When CaY2Te2Se2 [P2/m, no. 10] is calculated with HSEsol, the calculated band gap Eg is 1.61 eV.
We ran DFT-r2SCAN on VCoB5 [P-3m1, no. 164] and found that its ρ_calc is 4.99 g/cc, its formation energy ΔEcp relative to the most competing phases is 236 meV atom⁻¹, its atomisation energy per atom is 5.96 eV/atom and its DOS at the Fermi level is 0.42 per eV per atom.
When PbSb2O6-type strontium metaantimonate is calculated with HSE06@PBE, the calculated band gap Eg is 4.70 eV. As measured, it has a band gap of 5.0 eV (powder, optical).
We ran PBEsol, for the best-conducting or the mean polarisation on LiRhAl2 [Fm-3m, no. 225] (wavelength: 633, thickness: 10) (remark: above a zero of ε1 at 2.20 eV that is too damped to count) and found that its lowest plasmon energy ħω_p (highest-conductivity or averaged polarization) is 18.17 eV.
When the (113) surface of TaNbMo [Fmm2] is calculated with DFT-r2SCAN, the surface energy γ is 2.64 J m-2.
We ran GFN1-xTB (tight binding) on rutile titanium dioxide [P4_2/mnm, no. 136] and found that its calculated band gap Eg is 1.49 eV. In experiments on it, the band gap is 3.05 eV (rutile, 298 K).
When BaRuB [P4/nmm, no. 129] is calculated with DFT-PBEsol, the ρ_calc is 5.47 g/cc and the DOS at the Fermi level is 0.65 per eV per atom.
We ran DFT-PBEsol on MgGeN2 [P3m1] (+1.5% biaxial strain in the (0001) plane, other dimensions held) (remark: doubtful: the gap is so narrow that the bands may be crossed or inverted) and found that its calculated minimum direct band gap is 0.045 eV. Measurements on MgGeN2 (Pna21) find a band gap of 4.28 eV (film, optical transmittance).
We ran rSCAN on titanium dichloride [Fm-3m, no. 225] and found that its largest atomic spin magnetic moment is 1.663 Bohr magnetons.
We ran DFT-r2SCAN on palladium diphosphide [Pnma, no. 62] and found that its ρ_calc is 5.48 g/cc, its formation energy ΔEcp relative to the most competing phases is 67 meV atom⁻¹, its atomisation energy per atom is 4.05 eV/atom and its DOS at the Fermi level is 0.17 per eV per atom. In experiments on PdP2 (monoclinic, C2/c), the density is 5.631 g/cm³ (single crystal, X-ray density, single-crystal X-ray diffraction).
When Sr2CrOsO6 [P4/mcc] is calculated with r2SCAN+U, the highest magnetic moment on any atom is 2.30 Bohr magnetons, the magnetisation μ0M is 0.00 T and the energetic preference for ferromagnetism over the lowest-lying alternative ordering is -244 meV per magnetic atom. As measured, Sr2CrOsO6 (R-3) has an ordered moment of 2.03 μB (for Cr, 2 K, neutron powder diffraction) and a saturation moment per atom of 0.022 μB (polycrystal, 4.5 K, vibrating-sample magnetometry up to 35 T).
When ordered Cd0.5Hg0.5S0.5Te0.25Se0.25 [Pm, no. 6] (1 + 1 superlattice) is calculated with DFT-PBE, the heat of formation is -0.35 eV/atom.